{"compound": "SrMgO4", "space_group": "C2, No. 5", "system": "biaxially strained by +1.5% in the (100) plane, cell otherwise fixed", "method": "HSE06+BSE", "electron–hole binding energy of the lowest direct excitonic state [eV]": 2.266, "lowest optically allowed excitonic transition energy [eV]": 4.604, "optical absorption threshold at 10 per micron [eV]": 4.539, "reflectivity R(λ = 589 nm) [%]": 8.980, "n at 589 nm": 1.856}
{"compound": "AsCl3", "space_group": "R-3, No. 148", "system": "at 3 gigapascals", "method": "G0W0+BSE", "electron–hole binding energy of the lowest direct excitonic state [eV]": 0.808, "lowest optically allowed excitonic transition energy [eV]": 4.541, "n at 589 nm including e–h interaction": 2.109}
{"compound": "bcc Ar", "system": "at 2 gigapascals", "method": "HSE06+BSE", "electron–hole binding energy of the lowest direct excitonic state [eV]": 1.829, "lowest optically allowed excitonic transition energy [eV]": 8.745, "n at 589 nm including e–h interaction": 1.501, "experiment": "Ar (Fm-3m) at ambient pressure: exciton binding 2.06 eV (by optical transmission); Ar (solid, Fm-3m) at ambient pressure: refractive index 1.29 (20 K)"}
{"compound": "Ta2O5", "space_group": "Pbam, No. 55", "method": "HSE06+BSE", "electron–hole binding energy of the lowest direct excitonic state [eV]": 0.762, "lowest optically allowed excitonic transition energy [eV]": 3.796, "n at 589 nm including e–h interaction": 2.030, "experiment": "Ta2O5 (phase not stated): refractive index 2.24 (single crystal, at 514.5 nm)"}
{"compound": "LuAlB2O6", "space_group": "R-3, No. 148", "method": "HSE06+BSE", "remark": "doubtful", "electron–hole binding energy of the lowest direct excitonic state [eV]": 2.469, "lowest optically allowed excitonic transition energy [eV]": 5.579, "optical absorption threshold at 10 per micron [eV]": 6.174, "reflectivity R(λ = 589 nm) [%]": 9.230, "n at 589 nm": 1.873}
{"compound": "ilmenite-type MnNiO3", "system": "(0001) in-plane biaxial strain of -2%", "method": "HSE06+BSE", "electron–hole binding energy of the lowest direct excitonic state [eV]": 0.991, "lowest optically allowed excitonic transition energy [eV]": 2.612, "n at 589 nm including e–h interaction": 2.838}
{"compound": "BaCaTiSnO6", "space_group": "F-43m, No. 216", "method": "HSE06+BSE", "electron–hole binding energy of the lowest direct excitonic state [eV]": 0.811, "n at 589 nm including e–h interaction": 2.233}
{"compound": "LiF", "method": "HSE06+BSE", "electron–hole binding energy of the lowest direct excitonic state [eV]": 2.147, "lowest optically allowed excitonic transition energy [eV]": 9.334, "n at 589 nm including e–h interaction": 1.480, "experiment": "exciton binding 1.6 eV (an estimate from experimental data aided by calculation), refractive index 1.3832 (at 1500 nm, 296.75 K)"}